Sb2Te3 (Pnma), nanosheet, thickness 1 layer by PET-OMat-S+D3(BJ) (machine-learned potential) → energy of cleavage 0.43 J/m^2
YSiTe3 (R-3) by optB86b-vdW → crystal density 5.09 g/cm^3, decomposition energy ΔEd (compound minus competing phases) 15 meV atom⁻¹
NaO2 (Immm) by r2SCAN+rVV10 (remark: the magnetic order is undecided) → total magnetic moment per atom 0.33 μ_B/atom
CuFeF6 (P21/c) by r2SCAN+U → crystal density 4.09 g/cm^3
La2Y4Se11 (Pm) by HSE06 → computed energy band gap 0.77 eV
Fe4GaMoO8 (Cm) by r2SCAN+U → largest local moment 3.71 μ_B, saturation magnetization 0.68 T, energy of the lowest non-ferromagnetic order relative to the ferromagnetic state -98.8 meV per magnetic atom
B2 ScRu (Pm-3m) by r2SCAN → average volume per atom 16.4 Å^3/atom [observed: volume 16.43 Å³/atom (diffraction)]
LiSrN (P4/nmm), gap: HSE06, wavelength: 589, thickness: 500 by an independent-particle absorption spectrum (r2SCAN+rVV10, shifted to HSE06's gap) → computed absorption onset relative to the band gap 0.01 eV, spread in the absorption edge across light polarizations 0.55 eV, optical absorption coefficient α at 589 nm 5.41 per μm, maximum theoretical power conversion efficiency (PCE) of a solar absorber layer 500 nm thick 27.3 %, index of refraction n for 589 nm light 2.54, birefringence (λ = 589 nm) 0.006
LuRh3B2 (P6/mmm) by r2SCAN+rVV10 → total magnetic moment per atom 0.00 μ_B/atom
HfBeSi (P63/mmc) by PBE → computed energy band gap 0.00 eV
CuAu3 (Pm-3m) by PBEsol → computed energy band gap 0.00 eV [observed: band gap 0 eV (ordered L1_2, metallic, no gap)]
Lu2CuPS2 (C2) by HSE06 → computed energy band gap 0.81 eV
ordered Sc0.5In0.5N (P-4m2) by PBEsol (remark: without LO-TO splitting) → top zone-centre optical mode 589 cm-1
Tl3AsS4 (I-43m) by r2SCAN+rVV10 → average volume per atom 27.3 Å^3/atom [observed: Tl3AsS4 (Pnma): volume 27.39 Å³/atom (diffraction)]
CuGa2PN4 (I-4) by r2SCANh → decomposition energy ΔEd (compound minus competing phases) 31 meV atom⁻¹
MoTa2C3 (P-3m1) by PBEsol → softest optical mode frequency at q = 0 (negative if unstable) 106.6 cm-1
Bi4Re2O13 (P-1) by DD-r2SCANH with spin-orbit coupling → offset of the lowest direct gap above the band gap computed with DD-r²SCANH 0.05 eV
KFe2SbO5 (P3) by r2SCAN+U (remark: the magnetic order is undecided) → largest local moment 4.01 μ_B, saturation magnetization 0.42 T
MnPd2F6 (Cmmm) by r2SCAN+U → crystal density 5.12 g/cm^3, decomposition energy ΔEd (compound minus competing phases) 20 meV atom⁻¹
β-As2Te3 (R-3m) by r2SCAN → total magnetic moment per atom 0.00 μ_B/atom
ordered Ga0.2Al0.8As (Imm2), (100) slab, d_slab = 4.1 Å by HSE06@PBE (remark: doubtful: the k-points may have missed a band edge, or a crossing of bands) → surface electron affinity (EA) 3.43 eV
cubic perovskite KBiO3 by r2SCAN → crystal density 6.66 g/cm^3, decomposition energy ΔEd (compound minus competing phases) 74 meV atom⁻¹, cohesive energy (E_coh) 3.55 eV per atom, DOS at EF 0.40 per eV per atom
Mg2BeP2 (P21/c) by HSEsol → computed energy band gap 1.62 eV
BiSbSe3 (R3m) by PBE+D3(BJ) → E_f -0.33 eV per atom